Simulation summary

| Formula | Space group | Case | Method | Average volume per atom [Å3/atom] | experiment |
|---|---|---|---|---|---|
| Cu₂CdTiSe₄ | Pmn2₁ | - | HSEsol | 22.8 | - |
| BeCd₃TeSe₃ | R3m | - | hybrid DFT (HSE06) | 27.0 | - |
| EuIn | P4/mmm | - | DFT (r2SCAN) | 30.6 | - |
| Rh₂Ni₃ | Immm | - | r2SCAN+rVV10 | 12.0 | - |
| Ni₂S₃ | R-3m | external pressure of 4.5 GPa | r2SCAN+rVV10 | 14.1 | - |
| CdZnPb₂Sb₄ | I-4 | - | DFT (LDA) | 32.6 | - |
| Ba2MgAg3Sn4 | P-4m2 | - | DFT (r2SCAN) | 27.3 | - |
| AgAl7 | R-3m | - | MACE-MPA-0 (machine-learned potential) | 16.6 | - |
| LaV2Al20 | Fd-3m | - | revPBE+D3 | 15.9 | volume = 16.99 Å³/atom (293 K, diffraction) |
| RbIn₄I₅ | I4/m | +1.5% isotropic strain within the (001) plane | r2SCAN+rVV10 | 43.6 | - |
| TiCuAuGa | F-43m | - | DFT (r2SCAN) | 15.0 | - |
| Nd₆WO₁₂ | R-3 | - | DFT (r2SCAN) | 15.2 | - |